Within r2SCAN+rVV10, Ca5In2Sb6 (Pbam) is found to have a mean atomic volume of 30 A^3/atom. Within PBEsol, Cr3B2 (P4/mbm, no. 127) is found to have a mean atomic volume of 9 A^3/atom. MnIn2F5 (Pbcn, no. 60) was studied in r2SCAN+U, where its mean atomic volume equals 17 A^3/atom. Within AM05, Al5AsSb4 (R3m, no. 160) (pressure: 3 GPa) is found to have a mean atomic volume of 27 A^3/atom. C40 tantalum digermanide (P6_422, no. 181) was studied in r2SCAN, where its mean atomic volume equals 16 A^3/atom. Experimentally, it has a volume of 15.79 Å³/atom (diffraction). Within r2SCAN, GaNi2Al (Fm-3m, no. 225) is found to have a mean atomic volume of 12 A^3/atom. Pb4Sn3Se2Te5 (R3m, no. 160) was studied in PBEsol, where its mean atomic volume equals 31 A^3/atom. C16H22F4I2N2 (P-1) was studied in r2SCAN+rVV10, where its mean atomic volume equals 10 A^3/atom. In the lab, it shows a volume of 10.30 Å³/atom (293 K, diffraction). Within PET-OMat-S (machine-learned potential), MgPbSnS3 (P3m1, no. 156) is found to have a mean atomic volume of 23 A^3/atom. Within LDA, Heusler Cu2NiSn is found to have a mean atomic volume of 13 A^3/atom. Experimentally, it has a volume of 13.26 Å³/atom (diffraction). Ba2OsO5 (Pnma) was studied in r2SCAN, where its mean atomic volume equals 15 A^3/atom. Lu5Si3C (P63/mcm) was studied in r2SCAN, where its mean atomic volume equals 20 A^3/atom.